{"formula": "CoNi3Cu2Sn2", "sg": "Pm", "case": "under biaxial strain of +2.4% in the (010) plane", "xc": "DFT (PBEsol)", "volume [Å³ per atom]": 13.1}
{"formula": "RbAgTiTe3", "sg": "P21/m", "xc": "r2SCAN+rVV10", "shear modulus [GPa]": 15, "Young's modulus [GPa]": 39}
{"formula": "NaTcO(PO4)", "sg": "Pna21", "xc": "r2SCAN meta-GGA", "net moment [μB per atom]": 0.38}
{"formula": "Mg3Cu5As4", "sg": "P4mm", "xc": "DFT (PBE)", "density [g/cm³]": 5.86, "energy above competing phases [meV/atom]": 21, "cohesive energy [eV/atom]": 3.08, "states at Fermi level [per eV per atom]": 0.32}
{"formula": "Sr(ClO4)2", "sg": "P4/nnc", "xc": "r2SCAN+rVV10", "density [g/cm³]": 2.67, "cohesive energy [eV/atom]": 3.25, "experiment": "Sr(ClO4)2 (phase not stated): density = 2.973 g/cm³"}
{"formula": "BiPoBr", "sg": "R-3m", "xc": "rev-vdW-DF2", "energy of formation [eV per atom]": -0.42}
{"formula": "AlOCl", "sg": "Pmmn", "xc": "r2SCAN+rVV10", "energy of formation [eV per atom]": -2.70, "experiment": "formation enthalpy = -794.8 kJ/mol (powder, 298 K, solution calorimetry)"}
{"formula": "2H graphite (C)", "case": "uniaxial strain ε = -3% along [11-20]", "xc": "DFT-LDA", "energy relative to the unstrained cell [meV/atom]": 26.38, "uniaxial stress, positive in tension [GPa]": -33.51}
{"formula": "CuCr2Te3Br", "sg": "Ima2", "xc": "r2SCAN+rVV10", "energy of formation [eV per atom]": -0.46}
{"formula": "RbAu2NbS4", "sg": "I222", "xc": "HSE06 hybrid DFT", "calculated least direct gap [eV]": 1.50}
{"formula": "wurtzite MgSe", "sg": "P63mc", "xc": "HSE06@PBE", "calculated band gap [eV]": 3.57, "experiment": "MgSe (zincblende, F-43m): band gap = 4.0 eV"}
{"formula": "(11-20) hexagonal La2O2S surface", "sg": "P-3m1", "case": "slab thickness = 6.0 Å", "xc": "HSE06@PBE", "surface ionization energy [eV]": 4.68}
{"formula": "Cs3Zn2CoF9", "sg": "R-3m", "xc": "r2SCAN+U", "calculated least direct gap [eV]": 3.69}
{"formula": "Pb2TeS", "sg": "P4/mmm", "case": "(110) surface, 12.6 Å film", "xc": "HSE03", "surface electron affinity [eV]": 3.77}
{"formula": "Sr2TiGeO6", "sg": "P4/mmm", "xc": "r2SCAN meta-GGA", "energy of formation [eV per atom]": -2.96}
{"formula": "VI3", "sg": "P-1", "case": "double counting: following, kelvin: 600", "xc": "PBEsol+DMFT at 600 K", "magnetic ions' share of the states at the poorer edge of that gap [%]": 0.0}
{"formula": "CaBeAl2Si", "sg": "I4mm", "xc": "r2SCAN meta-GGA", "phonon-limited resistivity at 300 K along the best direction in r2SCAN [μΩ cm]": 17.98, "ratio of the highest to the lowest resistivity by direction in r2SCAN": 2.05, "phonon-limited resistivity at 77 K by Ziman's formula in r2SCAN [μΩ cm]": 2.03, "rise of the phonon-limited resistivity with temperature at 300 K [% per K]": 0.41, "Drude lifetime of the electrons at 300 K in r2SCAN [fs]": 16.2, "plasma energy in r2SCAN [eV]": 3.73}
{"formula": "TaNi4Ir4Si", "sg": "P-4m2", "xc": "r2SCAN meta-GGA", "density [g/cm³]": 15.95, "energy above competing phases [meV/atom]": 75, "cohesive energy [eV/atom]": 6.38, "states at Fermi level [per eV per atom]": 0.73}
{"formula": "CsAlS2", "sg": "C2/c", "xc": "r2SCAN+rVV10", "net moment [μB per atom]": 0.00}
{"formula": "CoO2", "case": "atomically thin sheet, two monolayers stacked with a 180° twist, oxygen above oxygen", "xc": "PBE+D3(BJ)", "density of states within about 0.2 eV of the Fermi level [states/eV per atom]": 0.745, "spin polarisation near the Fermi level [%]": -77.19, "largest spin moment on one atom [μB]": 0.744, "binding energy of the two layers [J/m²]": 0.236}
{"formula": "La2IrI", "sg": "R-3m", "xc": "DFT (PBEsol)", "phonon-limited resistivity at 300 K along the best direction [μΩ cm]": 29.24, "ratio of the highest to the lowest resistivity by direction": 4.30, "phonon-limited resistivity at 77 K by Ziman's formula [μΩ cm]": 8.48, "rise of the phonon-limited resistivity with temperature at 300 K [% per K]": 0.34, "Drude lifetime of the electrons at 300 K [fs]": 23.2, "plasma energy in PBEsol [eV]": 2.32}
{"formula": "Cs2LiScI6", "sg": "Fm-3m", "xc": "r2SCAN meta-GGA", "net moment [μB per atom]": 0.00}
{"formula": "cubic BAs", "sg": "F-43m", "case": "under biaxial strain of +0.75% in the (001) plane", "xc": "PET-OMAD-S (machine-learned potential)", "energy relative to the unstrained cell [meV/atom]": 1.224, "mean in-plane stress, positive in tension [GPa]": 1.932}
{"formula": "Bi2SeTe2", "case": "sheet", "xc": "HSEsol", "remark": "doubtful", "ionization potential [eV]": 6.35}
{"formula": "SrAlPbH", "sg": "P-3m1", "xc": "r2SCANh", "net moment [μB per atom]": 0.00}
{"formula": "K2AgI3", "sg": "P-3m1", "xc": "DFT-LDA", "remark": "doubtful: it includes the strain energy of another functional's geometry", "energy of formation [eV per atom]": -1.24}
{"formula": "C2Ge5Si5", "sg": "P3m1", "xc": "PET-OMat-S (machine-learned potential)", "shear modulus (Hill average) [GPa]": 48.86, "Young's modulus (Hill average) [GPa]": 121.4, "elastic constant C11 [GPa]": 126.4, "elastic constant C12 [GPa]": 36.90, "elastic constant C13 [GPa]": 48.32, "elastic constant C33 [GPa]": 210.9}
{"formula": "Hf2ZrS6", "sg": "C2/m", "case": "atomically thin sheet, 2-layer stack", "xc": "PBE+D3(BJ)", "cleavage energy [J/m²]": 0.41}
{"formula": "rock salt LaS", "xc": "r2SCAN+rVV10", "energy of formation [eV per atom]": -2.47, "experiment": "formation enthalpy = -2.36 eV/atom (298 K, thermochemical tables)"}
{"formula": "Te2Cl", "sg": "Pnma", "case": "non-spin-polarized", "xc": "HSEsol", "volume [Å³ per atom]": 34.9}
{"formula": "PbSb2O6", "sg": "P-31m", "case": "under biaxial strain of +2% in the (0001) plane", "xc": "DFT (PBEsol)", "volume [Å³ per atom]": 14.9, "experiment": "unstrained PbSb2O6 (P-31m): volume = 14.49 Å³/atom (diffraction)"}
{"formula": "GaCCl", "sg": "P-3m1", "case": "atomically thin sheet, thickness 1 layer", "xc": "rev-vdW-DF2", "cleavage energy [J/m²]": 0.26}